First-principles data

[DFT-r2SCAN] Ga3AlBi3N (Pmm2) (remark: without LO-TO splitting): highest phonon wavenumber at q = 0 (without LO–TO splitting) = 642 1/cm
[DFT-r2SCAN] Bi(SO4)F (C2/m) (remark: without LO-TO splitting): highest phonon wavenumber at q = 0 (without LO–TO splitting) = 1210 1/cm
[r2SCAN+rVV10] trigonal GST225 (remark: without LO-TO splitting): highest phonon wavenumber at q = 0 (without LO–TO splitting) = 190 1/cm [lab value: Ge2Sb2Te5 (alloy, P-3m1): highest zone-centre phonon = 173.4 cm⁻¹ (Raman scattering at 633 nm)]
[DFT-PBEsol] YAuZnAl₂ (I4mm, #107) (remark: without LO-TO splitting): highest phonon wavenumber at q = 0 (without LO–TO splitting) = 309 1/cm
[PET-MAD-S 1.6 (machine-learned potential)] In₅GaAs₆ (C222, #21) (remark: without LO-TO splitting): highest phonon wavenumber at q = 0 (without LO–TO splitting) = 232 1/cm
[PET-OMAD-S (machine-learned potential)] AgAl3As2Te2 (P-4m2) (remark: without LO-TO splitting): highest phonon wavenumber at q = 0 (without LO–TO splitting) = 364 1/cm
[DFT-HSE06] Rb₂NaZnF₆ (Fm3̄m, #225), in the K₂NaZnF₆ lattice (remark: without LO-TO splitting): highest phonon wavenumber at q = 0 (without LO–TO splitting) = 462 1/cm
[DFT-HSE06] Zr₅Ru (Cmmm, #65) (remark: without LO-TO splitting): highest phonon wavenumber at q = 0 (without LO–TO splitting) = 204 1/cm
[PET-OMat-S (machine-learned potential)] Sc₂AuIn (P4/mmm, #123) (remark: without LO-TO splitting): highest phonon wavenumber at q = 0 (without LO–TO splitting) = 217 1/cm
[DFT-r2SCAN] LaGdO3 (Pnma) (remark: has imaginary modes; without LO-TO splitting): highest phonon wavenumber at q = 0 (without LO–TO splitting) = 597 1/cm
[DFT-PBEsol] RbAlPH (P6₃mc, #186) (remark: without LO-TO splitting): highest phonon wavenumber at q = 0 (without LO–TO splitting) = 1658 1/cm
[DFT-r2SCAN] ordered BaTe₀.₇₅Se₀.₂₅ (Pm3̄m, #221) (remark: without LO-TO splitting): highest phonon wavenumber at q = 0 (without LO–TO splitting) = 110 1/cm